monoclinic HfO4Zn2 (space group No. 12) by r²SCAN -> static k value 15.4
trigonal Se (space group No. 152), point defect Cu_i by r2SCAN+rVV10 with HSE06 band edges -> number of singly occupied orbitals in the +1 charge state 0.00, number of singly occupied orbitals in the 0 charge state 1, number of singly occupied orbitals in the -1 charge state 0.00, number of singly occupied orbitals in the -3 charge state 0.00
InAl5As3Sb3 (space group P3m1) by r²SCAN -> a 4.243 Å, c-axis length 20.80 Å, volumetric mass density 4.298 g/cm^3, mean nearest-neighbor separation 2.552 Å
filled skutterudite Fe4P12Y by r²SCAN -> density of electronic states at εF 0.37 per eV per atom
BaMn2As2 (space group I4/mmm) by r²SCAN -> net magnetization 0.00 Bohr magnetons per atom
orthorhombic Cr2HfN2V (space group No. 38) by GGA-PBEsol -> net magnetization 0.21 Bohr magnetons per atom
La12InGa5 (space group Immm) by r²SCAN -> cell volume per atom 32.4 Å³ per atom
Sr3GeO5 (space group P4/ncc) by HSE06 -> calculated band gap 4.63 eV
orthorhombic Cu2O3Sr (space group No. 65) by r²SCAN -> elastic stiffness C11 292 GPa, elastic stiffness C12 145 GPa, elastic stiffness C13 31.8 GPa, elastic stiffness C22 306 GPa, elastic stiffness C23 42.3 GPa, elastic stiffness C33 111 GPa
trigonal C4Si2VW (space group No. 156), with the lattice vectors of HfWSi2C4 by GGA-PBEsol -> frequency of the lowest Γ-point optical mode (negative values denote imaginary frequencies) 93.47 cm⁻¹
amorphous Si73Ba21Y6 oxynitride with 60% N by r2SCAN with HSE06's shift (remark: a learned potential made the glass) -> calculated band gap energy by the Tauc method 4.416 eV, RI at 633 nm 1.883
monoclinic ordered Be2GaGe1.5Si0.5N5 (space group No. 3) by r2SCANh -> calculated band gap 3.70 eV
Na2CaZrSi2O7F2 (space group P21/c), S on F's site, site 4e at 0.37 0.13 0.99 by r2SCAN with HSE06 band edges (remark: further charges may be stable) -> charge-state transition level (+3/+1) referenced to the VBM 1.53 eV, charge-state transition level (+3/+1) under the CBM 5.21 eV, charge-state transition level (+1/0) referenced to the VBM 2.23 eV, charge-state transition level (+1/0) under the CBM 4.50 eV, charge-state transition level (0/-1) referenced to the VBM 3.01 eV, charge-state transition level (0/-1) under the CBM 3.73 eV
cubic GePtSn (space group No. 216), neutral point defect Vac_Sn, 24-atom supercell, referenced to the pure elements by MS-B86bl (remark: doubtful: it includes the strain energy of another functional's geometry) -> ΔEf 1.29 eV
monoclinic HInOS (space group No. 11) by GGA-PBEsol -> ⟨ε∞⟩ 4.930, long-wavelength refractive index n∞ averaged over polarisation directions 2.220
tetragonal ordered Mg0.5Hg0.25Cd0.25S (space group No. 121) by r²SCAN -> bulk modulus B0 59 GPa
Na3GdBr6 (space group P21/c) by r2SCAN+rVV10 -> K/μ 2.14, longitudinal sound velocity 2.90 km s⁻¹, shear sound velocity 1.56 km s⁻¹, vm 1.74 km s⁻¹, Debye temperature 169 K, amorphous limit of the lattice thermal conductivity 0.36 W/m·K
hexagonal Li2O2 (space group P63/mmc), Li migration by the interstitial mechanism, charge: 1, path: the easiest by r2SCAN on a learned potential's paths -> migration barrier Em 0.42 eV
monoclinic C2LaLiO6 (space group No. 15) by r²SCAN -> average Li vibrational frequency ωav 445 cm⁻¹, average La vibrational frequency ωav 132 cm⁻¹, average C vibrational frequency ωav 1012 cm⁻¹, average O vibrational frequency ωav 504 cm⁻¹
monoclinic Ba8GaZn2 (space group No. 12) by r²SCAN -> cell volume per atom 44.7 Å³ per atom
hexagonal RbTaTe3 (space group No. 194) by r2SCAN+rVV10 -> cell volume per atom 34.1 Å³ per atom
tetragonal NbP(001) covered by orthorhombic Ti9Se2(010) by r2SCAN+rVV10 -> shortest film–substrate distance 2.54 Å
rhombohedral N2NaTa (space group No. 166) by r²SCAN (remark: has imaginary modes; without LO-TO splitting) -> highest phonon wavenumber at q = 0 (without LO–TO splitting) 679 cm⁻¹
tetragonal Ge2Pd2U (space group No. 139) by LDA -> average DOS within approximately ±0.4 eV of the Fermi level 1.652 states/eV per atom, maximum local spin moment 1.950 μB; vs lab value: ordered moment = 1.97 μB (powder, for U, 4.2 K, neutron diffraction)